- InVO4 (Cmcm, orthorhombic): r²SCAN, at 300 K with vibrations equilibrium volume at room temperature (r2SCAN + phonons) 13.67 Å3/atom; vs lab value: volume 13.53 Å³/atom (diffraction)